r²SCAN run on anticotunnite Mg2Ge finished: bulk modulus = 58 GPa [measured: Mg2Ge (Fm-3m): bulk modulus = 54.6 GPa (Voigt average from measured stiffnesses)]
r²SCAN run on hexagonal PaNi2H6 [P6/mmm, No. 191] finished: mean Bader charge (Pa) = 1.98 e, mean Bader charge (Ni) = 0.20 e, mean Bader charge (H) = -0.39 e
r²SCAN run on tetragonal Ca2Cu3AgAl4 [P-4m2, No. 115] finished: width of hyperbolic range = 0.00 eV, mean interband ε2 from 800 to 2500 nm = 33
r²SCAN run on monoclinic Sr9Lu2Bi2Se9 [C2/m, No. 12] finished: magnetic moment = 0.00 μB/atom
r2SCAN with HSE06 band edges run on ZrC on an InAs(110) substrate (remark: this method failed a lab check: a barrier's change between two contacts on one III–V crystal; this method failed a lab check: a barrier's change between two nitrides or other such compounds on Si or Ge) finished: electron barrier = -0.618 eV, hole barrier = 0.868 eV
vdW-DF3-opt2 run on gray As [R-3m, No. 166], -1% uniaxial strain along [1-100] finished: energy relative to the unstrained cell = 0.618 meV/atom, uniaxial stress, positive in tension = -0.854 GPa
r²SCAN run on cubic K3InF6 [Pn-3, No. 201] finished: nearest neighbours (In–F) = 2.08 Å, nearest neighbours (K–F) = 2.55 Å
r²SCAN run on scheelite-type ScVO4 [I41/a] finished: gap slope with pressure = 1.7 meV/GPa, theoretical gap slope with log volume = -0.30 eV, theoretical least direct gap slope with log volume = -0.30 eV, hydrostatic bulk modulus = 172 GPa [measured: ScVO4 (zircon, I41/amd): bulk modulus = 178 GPa (300 K, high-pressure powder XRD)]
r²SCAN run on Mg4Pd15Zn [P4/mmm] finished: permittivity at 633 nm (ε1) = -5.2, permittivity at 633 nm (ε2) = 16
AM05 run on rock-salt EuTe [Fm-3m] finished: formation energy = -1.66 eV/atom [measured: formation enthalpy = -389.9 kJ/mol]
r²SCAN run on monoclinic Gd12Nb3PO28 [C2/m, No. 12] (remark: the magnetic order is undecided) finished: largest atomic moment = 6.86 μB, magnetisation = 0.56 T, lead of parallel spins over the best other order = -3 meV per magnetic atom
r2SCAN + spin-orbit coupling run on CsKMg2As2 [P4mm] finished: valence spin splitting = 0.00 meV, conduction spin splitting = 0.00 meV, conduction spin splitting coefficient α = 0.08 eV Å